Simulation summary

Crystal & Symmetry & Method & Bulk elastic modulus [GPa] & experimental value \\
\hline
olivine-type Mn₂SiS₄ & Pnma, #62 & r2SCAN meta-GGA & 61 & - \\
InF & Pbcm, #57 & r2SCAN+rVV10 & 21 & - \\
C15H11NO & P-1 & r2SCAN+rVV10 & 13 & - \\
Mg2As2O7·2H2O & P21/c & r2SCAN meta-GGA & 60 & - \\
BaTiP₂O₈ & C2/m, #12 & r2SCAN meta-GGA & 70 & - \\
Ta₃O₆N & Cm, #8 & r2SCAN meta-GGA & 214 & - \\
A15 Cr₃Si & - & r2SCAN meta-GGA & 147 & - \\
Sr2Pd2Al3 & C2/m & r2SCAN meta-GGA & 64 & - \\
AuCoCaSi₂ & I4̄m2, #119 & DFT (PBEsol) & 114 & - \\
V₉Ti₂O₁₂ & C2, #5 & r2SCAN+U & 162 & - \\
NbV3O8 & Cm & r2SCAN meta-GGA & 170 & - \\
X1-Lu₂SiO₅ & - & r2SCAN meta-GGA & 124 & Lu2SiO5 (C2/c): bulk modulus = 113 GPa (polycrystal, 295 K, impulse excitation) \\